DFT results

Experiment gives BaAlGeH (P3m1) a volume of 21.32 Å³/atom (300 K, diffraction). When BaAlGeH (P3m1) is calculated with PBEsol, the volume is 21 Å³/atom.
As measured, MoRh3 (P63/mmc) has a volume of 14.02 Å³/atom (diffraction). When Ni3Sn-type MoRh3 is calculated with r²SCAN, the volume is 14 Å³/atom.
When CsAgZnF5 (C2/c) is calculated with r²SCAN, the volume is 17 Å³/atom.
We ran r²SCAN on K2LaS4Br (I-42d) and found that its volume is 30 Å³/atom.
We ran r²SCAN on LuMgF5 (C2/c) and found that its volume is 14 Å³/atom.
When LiBaAuBiP (P4/nmm) is calculated with r²SCAN, the volume is 25 Å³/atom.
When ordered PbS0.5Se0.5 (P3m1) is calculated with PBE, the volume is 30 Å³/atom.
When GaN (P63mc) is measured, the volume is 11.52 Å³/atom (diffraction). We ran MACE-MPA-0 (machine-learned potential) on NaCl-type GaN and found that its volume is 10 Å³/atom.
We ran PBEsol on ordered Mg0.25Zn0.75O (Pm-3m) and found that its volume is 10 Å³/atom.
We ran r2SCAN+rVV10 on Cs2HgGePo4 (I-42m) and found that its volume is 40 Å³/atom.
We ran r²SCAN on Na2Rh3PdB4 (C2) and found that its volume is 14 Å³/atom.
Measurements on Bi2O3 (P-421c) find a volume of 16.91 Å³/atom (diffraction). When Bi2O3 (Iba2) is calculated with r2SCAN+rVV10, the volume is 17 Å³/atom.
As measured, HfB2 (P6/mmm) has a volume of 9.90 Å³/atom (diffraction). When AlB2-type HfB2 (P6/mmm) is calculated with r²SCAN, the volume is 10 Å³/atom.
Experiment gives CsAgCl3 (I4/mmm) a volume of 28.23 Å³/atom (diffraction). When CsAgCl3 (I4/mmm) is calculated with HSEsol, the volume is 28 Å³/atom.
When AgBiOS (P4/nmm) is calculated with r2SCAN+D4, the volume is 18 Å³/atom.
We ran PET-OMAD-S (machine-learned potential) on Cu3Au-type PtCu3 (at 9 GPa) and found that its volume is 12 Å³/atom.
When NbSb (P6_3/mmc) is calculated with PBE, the volume is 21 Å³/atom.
We ran r²SCAN on CoRh2Pt2 (I4/mmm) and found that its volume is 14 Å³/atom.
As measured, Li2O (Fm-3m) has a volume of 8.22 Å³/atom (diffraction). When Li2O (P63mc) is calculated with PBE, the volume is 8 Å³/atom.
When FePdAs4 (Fdd2) is calculated with r2SCAN+rVV10, the volume is 17 Å³/atom.
When K2LiLuF6 (Fm-3m) is calculated with r2SCAN+rVV10, the volume is 14 Å³/atom.
Measurements on GaP (F-43m) find a volume of 20.24 Å³/atom (diffraction). When zinc-blende GaP (F-43m) is calculated with PBE, the volume is 21 Å³/atom.
Measurements on AlAsO4 (P3121) find a volume of 13.61 Å³/atom (173 K, diffraction). We ran PBE on AlAsO4 (P2/c) and found that its volume is 9 Å³/atom.
As measured, SrGaSiH (P3m1) has a volume of 19.00 Å³/atom (diffraction). We ran r2SCAN+D3 on SrGaSiH (P-3m1) and found that its volume is 18 Å³/atom.